Simulation summary

## A15 Nb$_{3}$Au
DFT-r2SCAN results
atomic volume: 17.8 Å³ per atom
observed: volume = 17.66 Å³/atom (diffraction)

## Cu$_{3}$TaTe$_{3}$Se in R3m, calculated at 600 K
r2SCAN+rVV10 results
wavenumber below which vibrational modes carry 50% of the heat current: 32 cm-1
wavenumber below which vibrational modes carry 90% of the heat current: 57 cm-1

## monoclinic Ga$_{2}$O$_{3}$, iron at the gallium position complexed with silicon at the gallium position (Fe$_{\mathrm{Ga}}$–Si$_{\mathrm{Ga}}$)
DFT-HSE06 results
E$_{b}$ (Fe$_{\mathrm{Ga}}^{+}$ + Si$_{\mathrm{Ga}}^{+}$ -> (Fe$_{\mathrm{Ga}}$–Si$_{\mathrm{Ga}}$)$^{2+}$, positive = bound): -0.22 eV
E$_{b}$ (Fe$_{\mathrm{Ga}}^{0}$ + Si$_{\mathrm{Ga}}^{+}$ -> (Fe$_{\mathrm{Ga}}$–Si$_{\mathrm{Ga}}$)$^{+}$, positive = bound): 0.03 eV
E$_{b}$ (Fe$_{\mathrm{Ga}}^{-}$ + Si$_{\mathrm{Ga}}^{+}$ -> (Fe$_{\mathrm{Ga}}$–Si$_{\mathrm{Ga}}$)$^{0}$, positive = bound): 0.46 eV

## rock-salt SrSe(2 1 0) surface in Fm$\bar{3}$m, terminated by a half-occupied layer of SrSe, with SrSe beneath, from the bulk band edges
r2SCAN+rVV10 results
surface electron affinity: 2.25 eV
observed: SrSe (Fm-3m): surface electron affinity = 1.77 eV (temperature dependence of conductivity and thermionic emission)